crystal  space group  case  theory  remark  result  lab value
Ba2HgZnN2  I4/mmm  -  r2SCAN  -  net magnetic moment μ 0.0 μB per atom  -
zinc-blende SiGe  -  biaxially strained by -0.8% in the (001) plane  B3LYP  -  calculated direct band gap 3.094 eV  -
Fe2CoIr  Imm2  spin-unpolarized  r2SCAN+rVV10  -  volumetric mass density 13.34 g/cm³; cohesive energy per atom 4.86 eV/atom; density of states at the Fermi energy 2.282 per eV per atom  -
CsCoO2  Pna2_1  -  r2SCAN+U  -  net magnetic moment μ 0.0 μB per atom  -
MgZnSe2  P3m1  +2% biaxial strain in the (0001) plane  MS2  -  electron effective mass m* 0.15 m0  -
Rb2Sn2O3  R-3m  -  r2SCAN+rVV10  -  pressure derivative of the average refractive index (dn/dP) 30.83 10⁻³ per GPa; largest stress-optical coefficient 27.9 per TPa; highest AO figure of merit for longitudinal acoustic waves 69.59 10⁻¹⁵ s³/kg; Brillouin figure (n⁷p²/ρv)_max 1544.2 10⁻⁹ m² s/kg  -
Ni3V2O8 (nickel orthovanadate)  R-3m  -  r2SCAN+U  -  atomic volume 11 Å³ per atom  Ni3V2O8 (Cmce): volume = 10.65 Å³/atom (diffraction)
WGeSi  I4mm  -  optB86b-vdW  doubtful: it includes the strain energy of another functional's geometry  formation energy -0.1 eV/atom  -
rock-salt scandium monoantimonide  Fm-3m  -  r2SCAN  -  DOS within ~0.2 eV of E_F 0.145 states/eV per atom; orientationally averaged unscreened plasma frequency 2.629 eV; directionally averaged resistivity–mean free path product 49.85 10⁻¹⁶ Ω m²  -
As2S3  P-1  sheet, 1 layer  PBE+D3(BJ)  -  cleaving energy 0.3 J/m²  -
CsMo2O3(PO4)2  P2_1/c  -  r2SCAN+U  -  volumetric mass density 3.73 g/cm³; decomposition energy ΔE_d (compound minus competing phases) -5 meV/atom  -
MgZnO2  P6_3mc  -  PBEsol  -  hole effective mass (harmonic mean over directions) 0.743 m0  -
BiIn2  Fm-3m  -  PBE  -  calculated band gap 0.0 eV  -
WVC2  Pmm2  -  revPBE  -  DOS within ~0.2 eV of E_F 0.726 states/eV per atom; average Fermi velocity 2.946 10⁵ m/s  -
perovskite-type YRh3B  Pm-3m  on the lattice of LaRh3B  LDA  -  calculated band gap 0.0 eV  unstrained YRh3B (Pm-3m): band gap = 0 eV (a metal, no gap)
SrAgOF  P4/nmm  under 2 GPa pressure  HSE06@PBE  -  calculated band gap 1.6 eV  -
SrAlH4Cl  P3m1  -  r2SCAN  -  formation energy -0.8 eV/atom  -
Ba7Be2O6Te3  R-3m  -  r2SCAN with independent particles and HSE06's gap, at 589 nm  -  Δn at 589 nm (for hν < direct E_g) 0.033; refractive index at 589 nm (for photon energies below the direct gap) 2.16  -
delafossite PdCoO2  R-3m  +1.2% uniaxial strain along [11-20]  PBE  -  energy relative to the unstrained structure 0.961 meV/atom; uniaxial normal stress (compression negative) 2.686 GPa  -
Nowotny–Juza lithium zinc nitride  -  -  LDA  -  atomic volume 9 Å³ per atom  volume = 9.67 Å³/atom (diffraction)
Lu2Cu2In  P4/mbm  -  r2SCAN  -  net magnetic moment μ 0.0 μB per atom  -
LiCuIn2Se4  I-4  neutral copper-on-lithium antisite defect (CuLi), relative to the pure elements, supercell of 32 atoms  PBEsol  -  formation energy 1.7 eV  -
γ-titanium monoaluminide  -  under 2 GPa pressure  LDA  -  atomic volume 15 Å³ per atom  -
ZrGeO4 (zirconium orthogermanate)  Cmmm  -  rigid-ion Morse (force field)  -  atomic volume 11 Å³ per atom  ZrGeO4 (I41/a): volume = 10.41 Å³/atom (diffraction)